Task: estimate the r2SCAN meta-GGA result for CuY₃GeSe₇ (space group P6₃).
Answer: specific heat capacity at constant volume cV (T = 298 K) 0.299 J/(g K)

Task: estimate the r2SCAN meta-GGA result for MgZr4N6 (space group C2/c).
Answer: magnetic moment 0.00 Bohr magnetons per atom

Task: estimate the r²SCAN+rVV10 result for PbSrBa₂Te₄ (space group Pmma).
Answer: calculated density 5.69 g/cm³, signed distance to the hull of all other phases (positive above) 22 meV atom⁻¹ and cohesion energy 4.11 eV/atom

Task: estimate the r²SCAN+rVV10 result for RbGaZrCl6 (space group P-31c).
Answer: principal EFG component Vzz at the Rb site 0.86 ×10²¹ V/m², asymmetry parameter η of the Rb EFG tensor 0.00, magnitude of CQ(Rb) 2.79 MHz, Rb NQR frequency ν_NQR (highest line) 1.40 MHz, principal EFG component Vzz at the Ga site 0.97 ×10²¹ V/m² and asymmetry parameter η of the Ga EFG tensor 0.00

Experimentally, Al2Ag3La (P6/mmm) has a volume of 20.21 Å³/atom (diffraction).
Task: estimate the r2SCAN meta-GGA result for Al₂Ag₃La (space group P6/mmm).
Answer: volume per atom 20.2 Å3/atom

Task: estimate the r2SCAN meta-GGA result for Rh₃TiLa₂Ge₄ (space group P4̄m2).
Answer: principal EFG component Vzz at the La site 3.62 ×10²¹ V/m², asymmetry parameter η of the La EFG tensor 0.50, magnitude of CQ(La) 18.0 MHz, La NQR frequency ν_NQR (highest line) 3.77 MHz, principal EFG component Vzz at the Ti site 1.53 ×10²¹ V/m² and asymmetry parameter η of the Ti EFG tensor 0.00

Q: What does PET-MAD-S 1.6 (machine-learned potential) give for zinc cyanamide (space group R3̄m) (remark: without LO-TO splitting)?
A: The top zone-centre optical mode is 2007 cm⁻¹.

Task: estimate the HSE06 hybrid DFT result for Hf2GaAl (space group Fm-3m).
Answer: calculated electronic band gap 0.00 eV

Q: What does r²SCAN+rVV10 give for Fm-3m InTe(100) on P63/mmc BaAgP(10-10)?
A: The shortest film–substrate distance is 2.85 Å and the dipole potential step across the interface is 0.742 eV.

Q: What does r2SCAN meta-GGA give for AuYO₃ (space group P2₁/m) (300 K)?
A: The lattice thermal conductivity κL of an individual 100 nm crystallite along the a axis is 6.0 W/(m K), the single-grain lattice thermal conductivity κl (b axis, 100 nm grain) is 13 W/(m K) and the κL ∥ c (within one 100 nm grain) is 8.3 W/(m K).

Q: What does r2SCAN meta-GGA give for Ni₁₅CoGe₄ (space group P4/mmm)?
A: The worst-axis resistivity scaling figure of merit ρ0 × λ is 49.0 ×10⁻¹⁶ Ω m² and the current spin polarization is 39 %.

Task: estimate the r²SCAN + spin-orbit coupling result for YLa₃N₄ (space group Pm3̄m).
Answer: electronic band gap at the r2SCAN+SOC level 0.00 eV